Computed values

According to r2SCAN + SOC, holes in trigonal barium hafnium titanium oxide Ba₃Hf₂TiO₉ (P3̄m1) has a peak thermoelectric power factor per relaxation time at room temperature of 35 ×10¹⁰ W/(m K² s), a peak thermoelectric power factor per relaxation time at 600 K of 59 ×10¹⁰ W/(m K² s) and a peak thermoelectric power factor per relaxation time at 900 K of 74 ×10¹⁰ W/(m K² s).
At the HSE06 level, Al incorporated on the Be sublattice (Al_Be) in hexagonal rubidium zinc beryllium fluoride RbZnBe₃F₉ (P6̄c2) shows a trap level Et − Ev (-/+) of 6.57 eV and a trap depth Ec − Et (-/+) of 2.23 eV.
At the r2SCAN with HSE06 band edges level, antisite In on the S sublattice (In_S) in monoclinic yttrium indium sulfide YIn₃S₆ (P2₁/m) (Wyck. 2e, frac. coords [0.1, 0.25, 0.45]) (remark: further charges may be stable; From another starting structure this defect rearranged the whole cell, so a lower form exists, its energies are upper limits, and its levels may be wrong) shows a trap level Et − Ev (2+/3+) of 1.46 eV, a trap depth Ec − Et (2+/3+) of 0.51 eV, a trap level Et − Ev (+/2+) of 1.46 eV, a trap depth Ec − Et (+/2+) of 0.51 eV, a trap level Et − Ev (0/+) of 1.60 eV and a trap depth Ec − Et (0/+) of 0.37 eV.
At the r2SCAN level, monoclinic intermetallic CaPt₃Ga₆ (P2₁/m) shows a calcium electric field gradient (Vzz) of 1.00 ×10²¹ V/m², an electric field gradient asymmetry η at the calcium nucleus of 0.03, a magnitude of the Ca quadrupole coupling constant of 0.983 MHz and a position of the highest-frequency peak in the calcium NQR spectrum of 0.211 MHz.
At the r2SCAN level, rhombohedral KBaY(BO₃)₂ (R3m) shows an in-plane (ab) hole effective mass of 1.2 mₑ and a mh* along c of 42 mₑ.
At the r2SCAN+U+rVV10 level, monoclinic cesium thallium manganese iodide CsTl₂MnI₈ (P2/m) shows a theoretical band gap with SOC of 0.00 eV.
According to r2SCAN+rVV10 shifted to the HSE06 gap, Na3LaU2Se6 (C2/m) has a principal refractive index at 589 nm (31° from a) of 1.84, a principal refractive index at 589 nm (31° from b) of 1.85 and an index of refraction at 589 nm for light polarized perpendicular to the ab-plane of 2.36.
According to r2SCAN, orthorhombic intermetallic Ca₂Pd₅Au₅ (Pmmm) has a formation energy per atom of -0.49 eV/atom.
At the r2SCAN+rVV10 level, tetragonal rubidium plutonium bromide Rb₂PuBr₆ (P4/mnc) shows a μ_Pu of 4.00 μ_B.
At the PBEsol level, Cd2Mg2STe2Se (Amm2) (remark: doubtful) shows an average high-frequency dielectric constant of 6.422 and a static refractive index n(0) averaged over directions of 2.534.
At the r2SCAN level, scheelite-type EuVO₄ shows an elastic constant C11 of 224 GPa, an elastic constant C12 of 111 GPa, an elastic constant C13 of 95.8 GPa, an elastic constant C33 of 196 GPa, an elastic constant C44 of 59.5 GPa and an elastic constant C66 of 69.4 GPa.
According to r2SCAN+U, monoclinic CrP₂O₇ (P2₁) has a volume per atom of 12.4 Å³/atom.
According to r2SCAN+U, rhombohedral indium chromium vanadium oxide In₂CrVO₆ (R3) has an average phonon frequency of the In atoms of 169 cm-1, an average phonon frequency of the Cr atoms of 312 cm-1, an average phonon frequency of the V atoms of 293 cm-1 and an average phonon frequency of the O atoms of 440 cm-1.
According to N12, tetragonal barium niobium tin oxide Ba₂NbSnO₆ (P4/mmm) has a formation energy per atom of -2.49 eV/atom.
At the r2SCAN level, columbite-type SnO₂ shows a theoretical lowest direct bandgap of 2.085 eV. Measurements on SnO2 (Pbcn) find a band gap of 3.74 eV (film, optical transmission).
At the r2SCAN+rVV10 level, rhombohedral NdSI (R3̄m) shows an electron DOS mass mde of 3.7 mₑ, an effective density of states in the conduction band at room temperature of 1.8e+20 cm^-3, a splitting between the lowest and second-lowest conduction bands of 0.65 eV, a hole effective mass mh* of 0.92 mₑ, a DOS effective mass m*_DOS (holes) of 0.91 mₑ and an effective density of states for holes at room temperature of 2.2e+19 cm^-3.